Simulation summary

Task: estimate the r2SCAN+rVV10 result for a random alloy of MoS1.771Se0.229 [R3m].
Answer: mean atomic volume 18.4 A^3/atom

Task: estimate the r2SCAN + spin-orbit coupling result for electron transport in orthorhombic Cs2AgTaS4 [Fddd, #70].
Answer: S at carrier concentration 1e+18 cm⁻³ and T = 900 K -774 μV/K, S at carrier concentration 1e+19 cm⁻³ and T = 900 K -576 μV/K, S at carrier concentration 1e+20 cm⁻³ and T = 900 K -377 μV/K and S at carrier concentration 1e+21 cm⁻³ and T = 900 K -182 μV/K

Task: estimate the DFT (r2SCAN) result for orthorhombic Sc6Ru5Sn [Immm, #71].
Answer: CIE L* 73, a* 2, b* 5 and chroma in the CIE L*a*b* colour space 5

Q: What does r2SCAN+rVV10 give for YPd3(100) on a MgF2(100) substrate (remark: this method failed a lab check: work of separation)?
A: The interfacial work of separation is 0.66 J/m^2.

Q: What does r2SCAN+rVV10 give for the (110) surface of C24H28Nd2O26 [P-1] (ending in O (out of 4 O) over 3 H (out of CH4O), CHO (out of CH4O), 3 O (out of 4 O) and H)?
A: The E_surf is 0.39 J/m^2.

Task: estimate the r2SCAN+rVV10 result for Ag(111) on LaOCl(001) (matlockite structure) (remark: this method failed a lab check: a work of adhesion's change between two substrates).
Answer: interfacial work of separation 0.39 J/m^2, metal–substrate work of adhesion Wa (not exceeding 2σ_metal) 0.39 J/m^2 and contact angle θ 133 deg

Task: estimate the hybrid DFT (HSE06) result for triclinic Tl4ZrS4 [P-1, #2].
Answer: calculated band-gap energy 2.08 eV

Q: What does DFT (r2SCAN) give for the (103) surface of BaMg8Hg16Cd7S32 [I-42m]?
A: The E_surf is 0.43 J/m^2.

Q: What does DFT (r2SCAN) give for tetragonal CsIn4Br5 [I4/m, #87]?
A: The lowest ω_opt(Γ) (< 0 if imaginary) is -28.46 cm^-1, the direction-averaged optical dielectric constant is 4.527 and the polarization-averaged long-wavelength refractive index is 2.128.

Q: What does DFT (r2SCAN) give for CaSi2 on Ge(110)?
A: The interfacial energy γ is 0.0930 J/m^2.

Task: estimate the r2SCAN+rVV10 result for orthorhombic N2H7I [Pbcn, #60].
Answer: Vzz at the N nucleus -4.79 ×10²¹ V/m², (Vxx − Vyy)/Vzz at the N site 0.03, N quadrupolar coupling constant CQ (absolute value) 2.37 MHz, highest-frequency N NQR line 1.79 MHz, Vzz at the I nucleus -4.58 ×10²¹ V/m² and (Vxx − Vyy)/Vzz at the I site 0.05

Q: What does DFT (r2SCAN) give for spinel MgRh2O4 [Fd-3m, #227]?
A: The mean atomic volume is 11.2 A^3/atom.
In experiments on it, the volume is 11.08 Å³/atom (diffraction).